* Zn3Ta2O8 in C2/c: MACE-MPA-0+D3(BJ) (machine-learned potential) E_form -2.4 eV/atom
* HgTl6 in R-3: r²SCAN+rVV10 E_form 0.0 eV/atom
* Ag5Ba2LuS6 in C2/m: r²SCAN E_form -1.2 eV/atom
* Na2PuScTe4 in P2/m: r²SCAN+rVV10 E_form -1.4 eV/atom
* Al3O5 in C2/m: r²SCAN E_form -3.0 eV/atom
* Pt2SrZn2Zr in P-3m1: r²SCAN E_form -0.8 eV/atom
* GeMgMn in P4/nmm: GGA-PBEsol E_form -0.2 eV/atom
* Pd3S2Se3Te in P3m1: r²SCAN+D3(BJ) E_form -0.3 eV/atom
* Nb2RhTe6 in C2/m: r²SCAN+rVV10 E_form -0.5 eV/atom
* Au4LaPb3 in P4/mmm: GGA-PBEsol E_form -0.2 eV/atom
* Pt3Hg2Bi2 in R-3m: r²SCAN+rVV10 E_form -0.1 eV/atom
* rock-salt ThN in Fm-3m: vdW-DF3-opt2 E_form -1.8 eV/atom [experiment: formation enthalpy -378.7 kJ/mol, or -1.962 eV/atom (cubic, 298 K)]
* As2BaGa2 in R-3m: PET-OMat-S (machine-learned potential) E_form -0.6 eV/atom
* KRbS in Pnma: r²SCAN+D4+SOC (remark: doubtful: it includes the strain energy of another functional's geometry) E_form -1.3 eV/atom
* ordered RbLiTe0.25Se0.75 in I4mm: GGA-PBEsol E_form -1.2 eV/atom
* AsPdSc in F-43m: LDA E_form -1.1 eV/atom
* BaDy2NiO5 in Immm: r²SCAN+U E_form -3.2 eV/atom
* K2Mo2O7 in P-1: r²SCAN+rVV10 E_form -2.3 eV/atom
* InRh2Sc in P4/mmm: r²SCAN E_form -0.9 eV/atom
* Ag8SnSe6 in Pmn21: GGA-PBE (remark: it relaxed far from the starting structure) E_form -0.1 eV/atom [experiment: formation enthalpy -320 kJ/mol (from the EMF of concentration cells)]
* H5Na3Ni in Cmcm: r²SCAN E_form -0.2 eV/atom
* Hf2V3Pt in R-3m: LDA (remark: doubtful: it includes the strain energy of another functional's geometry) E_form -0.4 eV/atom
* AuLi2NpO6 in C2/m: r²SCAN E_form -2.0 eV/atom
* Gd2Pd2O7 in Fd-3m: r²SCAN E_form -2.1 eV/atom
* CuGaZr in P6_3/mmc: r²SCAN E_form -0.5 eV/atom
* NbSc4Si4V3 in I-42m: AM05 (remark: doubtful: it includes the strain energy of another functional's geometry) E_form -0.7 eV/atom
* Ca2LaRuO6 in P21/c: r²SCAN E_form -2.6 eV/atom
* AgFeI4 in C2: SOGGA11 (remark: doubtful: it includes the strain energy of another functional's geometry) E_form 0.0 eV/atom
* Ba3Pd2As3 in Cmcm: r²SCAN+rVV10 E_form -1.1 eV/atom
* AuBa2O6Sc in Fm-3m: r²SCAN E_form -2.3 eV/atom
* VMn2Pd9 in P4/mmm: r²SCAN E_form -0.3 eV/atom
* Hf3Rh2Ta in P4/mmm: r²SCAN E_form -0.6 eV/atom